DFT results

Ti3ZnC2 in P63/mmc | r²SCAN | shear modulus 102 GPa | Young's modulus of elasticity 250 GPa
Sc₂SbS in P6₃/mmc | r²SCAN | shear modulus 55 GPa | Young's modulus of elasticity 136 GPa
Ni₂₄Zn₈N₇ in Pm3̄m | r²SCAN | shear modulus 67 GPa | Young's modulus of elasticity 183 GPa
Ca₃Zn₂Al₉ in Immm | r²SCAN | shear modulus 42.1 GPa | Young's modulus of elasticity 103 GPa | Poisson's ratio (μ) 0.22 | crystallographic density D_x 2.97 g/cc | hydrostatic bulk modulus 61.9 GPa | Ranganathan–Ostoja-Starzewski anisotropy index 0.07
CaZn₃Ti₄O₁₂ in Im3̄ | r2SCAN+U | shear modulus 116 GPa | Young's modulus of elasticity 296 GPa
VNiPd in C2/m | r²SCAN | shear modulus 69.9 GPa | Young's modulus of elasticity 188 GPa | Poisson's ratio (μ) 0.34 | crystallographic density D_x 9.37 g/cc | hydrostatic bulk modulus 192 GPa | Ranganathan–Ostoja-Starzewski anisotropy index 2.8
V₄Mo₃ in R3̄m | r²SCAN | shear modulus 53.5 GPa | Young's modulus of elasticity 149 GPa | Poisson's ratio (μ) 0.39 | crystallographic density D_x 8.24 g/cc | hydrostatic bulk modulus 228 GPa | Ranganathan–Ostoja-Starzewski anisotropy index 2.2
RhCu₅Al₆ in Cmmm | r²SCAN | shear modulus 62.8 GPa | Young's modulus of elasticity 165 GPa | Poisson's ratio (μ) 0.32 | crystallographic density D_x 6.23 g/cc | hydrostatic bulk modulus 149 GPa | Ranganathan–Ostoja-Starzewski anisotropy index 3.3
BaSrBiInO₆ in P2₁ | r²SCAN | shear modulus 63 GPa | Young's modulus of elasticity 164 GPa
tetragonal PbTiO₃ in P4mm | r²SCAN | shear modulus 43.9 GPa | Young's modulus of elasticity 110 GPa | Poisson's ratio (μ) 0.25 | crystallographic density D_x 7.60 g/cc | hydrostatic bulk modulus 40.7 GPa | Ranganathan–Ostoja-Starzewski anisotropy index 6.3 [measured: Young's modulus = 81 GPa (298 K), Poisson's ratio = 0.2 (perovskite, ceramic, approximate), density = 7.82 g/cm³ (macedonite, tetragonal, natural mineral), bulk modulus = 85.7 GPa (tetragonal perovskite, X-ray diffraction)]
rock-salt HfC in Fm-3m | r²SCAN | shear modulus 195 GPa | Young's modulus of elasticity 463 GPa [measured: shear modulus = 195 GPa (room-temperature experiment of Brown et al. 1966), Young's modulus = 424.4 GPa (ceramic, 298 K, sample density 11.94 g/cm3)]
Na₄RuSi in P4/nmm | r²SCAN | shear modulus 11 GPa | Young's modulus of elasticity 28 GPa
ScMg₃Rh₄ in R3̄m | r²SCAN | shear modulus 65.7 GPa | Young's modulus of elasticity 169 GPa | Poisson's ratio (μ) 0.29 | crystallographic density D_x 7.25 g/cc | hydrostatic bulk modulus 134 GPa | Ranganathan–Ostoja-Starzewski anisotropy index 0.06
MgTi₂O₂(PO₄)₂ in P2₁/c | r²SCAN | shear modulus 62.2 GPa | Young's modulus of elasticity 158 GPa | Poisson's ratio (μ) 0.27 | crystallographic density D_x 3.27 g/cc | hydrostatic bulk modulus 107 GPa | Ranganathan–Ostoja-Starzewski anisotropy index 0.48
Sc4Se2S in Cmmm | r²SCAN | shear modulus 43.5 GPa | Young's modulus of elasticity 110 GPa | Poisson's ratio (μ) 0.26 | crystallographic density D_x 4.14 g/cc | hydrostatic bulk modulus 77.5 GPa | Ranganathan–Ostoja-Starzewski anisotropy index 0.92
MoN₂F₅ in Immm | r2SCAN+U+rVV10 | shear modulus 10.5 GPa | Young's modulus of elasticity 26.3 GPa | Poisson's ratio (μ) 0.26 | crystallographic density D_x 2.83 g/cc | hydrostatic bulk modulus 9.9 GPa | Ranganathan–Ostoja-Starzewski anisotropy index 15
Ba2HfSnO6 in Fm-3m | r²SCAN | shear modulus 103 GPa | Young's modulus of elasticity 257 GPa
Li2CuNbS4 in I-4 | r²SCAN | shear modulus 16 GPa | Young's modulus of elasticity 43 GPa
Mg₃ZnSc₈Se₁₆ in P2/m | r2SCAN+rVV10 | shear modulus 38 GPa | Young's modulus of elasticity 93 GPa
Nb₅Ni₄P₄ in I4/m | r2SCAN+rVV10 | shear modulus 122 GPa | Young's modulus of elasticity 312 GPa
LiCl in P6₃mc | r²SCAN | shear modulus 9 GPa | Young's modulus of elasticity 25 GPa [measured: LiCl (NaCl structure, Fm-3m): shear modulus = 19.23 GPa (polycrystal, 298 K, Voigt-Reuss-Hill average of single-crystal constants, from single-crystal elastic constants), Young's modulus = 47.97 GPa (polycrystal, 298 K, Voigt-Reuss-Hill average of single-crystal constants, from single-crystal elastic constants)]
LaNb8O14 in Pbam | r²SCAN | shear modulus 106 GPa | Young's modulus of elasticity 271 GPa | Poisson's ratio (μ) 0.28 | crystallographic density D_x 6.51 g/cc | hydrostatic bulk modulus 200 GPa | Ranganathan–Ostoja-Starzewski anisotropy index 0.31
Zn₂MnWO₆ in R3 | r2SCAN+U | shear modulus 60.9 GPa | Young's modulus of elasticity 160 GPa | Poisson's ratio (μ) 0.32 | crystallographic density D_x 6.98 g/cc | hydrostatic bulk modulus 145 GPa | Ranganathan–Ostoja-Starzewski anisotropy index 0.27
LaYMn2Si2 in P4mm | r²SCAN | shear modulus 52.5 GPa | Young's modulus of elasticity 127 GPa | Poisson's ratio (μ) 0.21 | crystallographic density D_x 5.25 g/cc | hydrostatic bulk modulus 73.1 GPa | Ranganathan–Ostoja-Starzewski anisotropy index 0.34
Ba₂PtAl in R3m | r²SCAN | shear modulus 3 GPa | Young's modulus of elasticity 8 GPa
Ba2Fe7O18 in P-1 | r2SCAN+U | shear modulus 63.9 GPa | Young's modulus of elasticity 163 GPa | Poisson's ratio (μ) 0.28 | crystallographic density D_x 5.33 g/cc | hydrostatic bulk modulus 121 GPa | Ranganathan–Ostoja-Starzewski anisotropy index 0.40
La2Ru2In in C2/c | r²SCAN | shear modulus 30.1 GPa | Young's modulus of elasticity 79.5 GPa | Poisson's ratio (μ) 0.32 | crystallographic density D_x 8.27 g/cc | hydrostatic bulk modulus 66.4 GPa | Ranganathan–Ostoja-Starzewski anisotropy index 0.68
Hf₆RhIn₂ in P6̄2m | r²SCAN | shear modulus 55.7 GPa | Young's modulus of elasticity 145 GPa | Poisson's ratio (μ) 0.30 | crystallographic density D_x 12.2 g/cc | hydrostatic bulk modulus 121 GPa | Ranganathan–Ostoja-Starzewski anisotropy index 0.39
ZnB₄O₇ in Cmcm | r²SCAN | shear modulus 137 GPa | Young's modulus of elasticity 346 GPa | Poisson's ratio (μ) 0.26 | crystallographic density D_x 4.05 g/cc | hydrostatic bulk modulus 236 GPa | Ranganathan–Ostoja-Starzewski anisotropy index 0.15
Ti2AlSi3 in Amm2 | r²SCAN | shear modulus 108 GPa | Young's modulus of elasticity 256 GPa | Poisson's ratio (μ) 0.18 | crystallographic density D_x 3.94 g/cc | hydrostatic bulk modulus 130 GPa | Ranganathan–Ostoja-Starzewski anisotropy index 0.38
CoSbS₃ in Pnma | r²SCAN | shear modulus 34.7 GPa | Young's modulus of elasticity 84.4 GPa | Poisson's ratio (μ) 0.22 | crystallographic density D_x 4.87 g/cc | hydrostatic bulk modulus 45.6 GPa | Ranganathan–Ostoja-Starzewski anisotropy index 1.1
LaPt₃Sb in I4mm | r²SCAN | shear modulus 38.4 GPa | Young's modulus of elasticity 105 GPa | Poisson's ratio (μ) 0.37 | crystallographic density D_x 13.4 g/cc | hydrostatic bulk modulus 134 GPa | Ranganathan–Ostoja-Starzewski anisotropy index 0.16